Task: estimate the r²SCAN result for ordered inverse spinel dizinc titanate.
Answer: coefficient of thermal expansion (CTE) in the a direction at 300 K 8.2 ppm/°C, αb (300 K) 8.2 ppm/°C and coefficient of thermal expansion (CTE) in the c direction at 300 K 9.4 ppm/°C
When Zn2TiO4 (alloy, Fd-3m) is measured, the linear thermal expansion coefficient is 11.7 10⁻⁶/K (293 to 1298 K, high-temperature powder XRD).